Simulation summary

formula, space group, system, method, result, experiment
Ga3PAsSb, Imm2, -, PET-MAD-S 1.6 (machine-learned potential), volume 24 Å³/atom, -
TlPb2Cl2F5, C2/m, -, r2SCAN+rVV10, formation energy -1.9 eV/atom, -
Li2Al3O4N, Cmc21, -, HSE06, calculated least direct gap 5.61 eV, -
CsK2InP2, Ibam, -, r2SCAN+rVV10, formation energy -0.5 eV/atom, -
Tl2WO4 (thallium tungstate), P-3m1, -, r2SCAN+rVV10, net magnetic moment 0.0 μB/atom, -
Hf2Sb, C2/m, -, r2SCAN+rVV10, density 11.90 g/cm³; cohesive energy 5.82 eV/atom; states at Fermi level 0.42 per eV per atom, -
ordered Hg0.5Zn0.5S, P3m1, -, Stillinger-Weber (force field), lowest optical phonon at the zone centre (negative if imaginary) 74.56 cm⁻¹, -
VO2(M2), C2/m, -, r2SCAN+U, bulk modulus 218 GPa, "VO2 (C2/m): bulk modulus = 129.1 GPa (nanostructure, X-ray diffraction in a diamond anvil cell)"
Bi4AsTe4Cl, C2/m, "isolated sheet, 1L nanosheet", PBE+D3(BJ), formation energy -0.2 eV/atom, -
RaSrTh2O6, R3, -, r2SCAN, calculated band gap 4.2 eV, -
TiNbCo4, F-43m, -, r2SCAN, density of states within about 0.4 eV of the Fermi level 1.186 states/eV per atom; spin polarisation near the Fermi level 4.85 %; largest spin moment on one atom 1.485 μB, -
MnFe2Co, P4/mmm, -, r2SCAN, density 7.84 g/cm³; cohesive energy 4.39 eV/atom; states at Fermi level 0.419 per eV per atom, -
Sr2NI (strontium nitride iodide), R-3m, -, r2SCAN+rVV10, "holes' distance to the next band at their edge 0.04 eV; electrons' least distance to the next band, among the states near their edge 1.23 eV; holes' least distance to the next band, among the states near their edge 0.00 eV; distance from the electrons' edge to the other spin's 0.00 eV; distance from the holes' edge to the other spin's 0.00 eV", -
Hf2Ti2C3N, R3m, "B substituting for C (site 2 of 3), 16.7% B", r2SCAN, density of states within about 0.4 eV of the Fermi level 0.208 states/eV per atom, -
SrSiF6 (strontium hexafluorosilicate), R-3m, -, "PET-OMAD, Reuss's bound at 300 K (on a structure that the potential relaxed and DFT didn't)", Reuss bulk modulus at 300 K by a learned potential 54 GPa, -
YOI, P4/nmm, -, r2SCAN+D4, formation energy -3.0 eV/atom, -
AgI (silver iodide), R3m, -, r2SCAN, "electronic permittivity 6.07; lowest optical vibration at Γ 29 cm⁻¹; highest vibration at Γ, with the longitudinal shift 119 cm⁻¹; mean frequency of the polar vibrations 63 cm⁻¹", "AgI (zinc blende, F-43m): electronic permittivity = 4.72"
C3H7O3Br, P1, -, r2SCAN+D4, volume 11 Å³/atom, -
PbPtF6, R-3m, -, r2SCAN+rVV10, net magnetic moment 0.0 μB/atom, -
LaRu2Si2, I4/mmm, -, LDA, formation energy -0.9 eV/atom, -
Sc2InYN4, Cmmm, -, r2SCAN, volume 13 Å³/atom, -
CaPd2CuAs, P4/nmm, -, r2SCAN+rVV10, share of sunlight that a flat surface absorbs 44 %; plasmonic quality −ε1/ε2 at 633 nm 0.00; reflectance at 633 nm 53 %; transmittance of daylight through a film 10 nm thick 25 %; contrast of the reflectance between polarisations at 633 nm 9 points, -
half-Heusler ScPdSb, F-43m, -, r2SCAN, volume 21 Å³/atom, -
LuAgSb2, P4/nmm, -, r2SCAN, density 9.16 g/cm³; cohesive energy 3.64 eV/atom; states at Fermi level 0.261 per eV per atom, -
chalcopyrite NaPN2, I-42d, +4.5% biaxial strain in the (001) plane, PBE, calculated smallest direct gap 4.567 eV, -
Ba2AlNbO6, Fm-3m, "temperature: 600, bands: hse06, carriers: electrons, doping: 21", phonons at Γ and the response to a field (r2SCAN), "static permittivity, as AMSET was given it 28.0; polar phonon's effective energy 79 meV", -
2H-SnS2, P-3m1, "sheet, 3 layers", PBE+D3(BJ), cleavage energy 0.3 J/m2, -
Cu3NbO4, Cmmm, -, r2SCAN+rVV10, formation energy -1.4 eV/atom, -
In2AlN3, P-3m1, -, PBEsol, lowest optical phonon at the zone centre (negative if imaginary) 113.7 cm⁻¹; mean lattice thermal conductivity at 300 K 7.497 W/(m K); lattice thermal conductivity across the c axis at 300 K 7.242 W/(m K); lattice thermal conductivity along the c axis at 300 K 8.008 W/(m K); mean lattice thermal conductivity at 300 K with a single isotope of each element 7.502 W/(m K), -
PtCuAl3, P3m1, -, r2SCAN, volume 15 Å³/atom, -
SrIn3, Pm-3m, -, PBEsol, formation energy -0.3 eV/atom, -
LiNiAl2, Cmcm, -, r2SCAN, bulk modulus 67 GPa, -